[HSEsol] ReTe2 [P-6m2]: calculated band-gap energy = 0.00 eV
[r²SCAN] VNiIrPt [Pmmm, orthorhombic]: calculated band-gap energy = 0.00 eV
[r²SCAN+rVV10] epsilon-indium monoselenide: calculated band-gap energy = 0.80 eV; vs experimental value: band gap 1.31 eV (4 K, near-band-edge photoluminescence peak)
[HSE06] In₃Sc₂Au₂Zn [P-4m2, tetragonal]: calculated band-gap energy = 0.00 eV
[r²SCAN] SrZnZr₂N₄ [Cmcm, orthorhombic]: calculated band-gap energy = 0.86 eV
[r²SCAN] LaLiSTe [R-3m, rhombohedral]: calculated band-gap energy = 2.40 eV
[PBEsol] KLiMgO2 [C2/m]: calculated band-gap energy = 3.49 eV
[HSE06] C₇H₁₂ClCuN₅O₆ [P-1, triclinic]: calculated band-gap energy = 3.24 eV